{"compound": "F3Sb", "space_group": "R-3", "measured": "F3Sb (Ama2): optical gap = 4.3 eV (UV-vis-NIR absorption edge)", "method": "HSE", "calculated minimum direct band gap [eV]": 6.29, "calculated SOC-corrected band gap [eV]": 5.86, "calculated smallest same-k valence-to-conduction gap with SOC [eV]": 6.24}
{"compound": "GdKNaNbO5(001) surface", "space_group": "P4/nmm", "system": "top layer half a plane of K, then O, from the bulk band edges", "method": "HSE", "conduction band minimum below the vacuum level [eV]": -0.04}
{"compound": "Al2CS", "space_group": "P-4m2", "system": "N on C's site, in the growth that favours it most", "method": "r2SCAN with HSE06 band edges", "defect formation energy at mid-gap [eV]": -0.48}
{"compound": "As2Ni5O12", "space_group": "C2", "method": "r2SCAN+U", "Curie-Weiss temperature θCW [K]": 39}
{"compound": "CoO6PtRu", "space_group": "P-31c", "method": "r2SCAN+U", "Vzz(Co) [×10²¹ V/m²]": 10.0, "quadrupole asymmetry parameter for cobalt": 0.00, "abs(CQ) for Co [MHz]": 102, "position of the highest-frequency peak in the cobalt NQR spectrum [MHz]": 21.8, "Vzz(Ru) [×10²¹ V/m²]": 3.92, "quadrupole asymmetry parameter for ruthenium": 0.00}
{"compound": "Au3In3Ni3Pd", "space_group": "P3m1", "method": "PET-OMat-S (machine-learned potential)", "volume [Å3/atom]": 17.8}
{"compound": "Mn4TiW", "space_group": "P-3m1", "method": "r²SCAN", "near-Fermi-level density of states (DOS, window half-width ≈ 0.4 eV) [states/eV per atom]": 1.264, "Hill shear modulus [GPa]": 85.58, "Young's modulus (Voigt–Reuss–Hill average) [GPa]": 232.9, "single-crystal elastic constant C11 [GPa]": 397.1, "single-crystal elastic constant C12 [GPa]": 245.3, "single-crystal elastic constant C13 [GPa]": 195.7}
{"compound": "CuGe3La", "space_group": "P2/m", "method": "r²SCAN", "worst-axis resistivity scaling figure of merit ρ0 × λ [×10⁻¹⁶ Ω m²]": 59.3}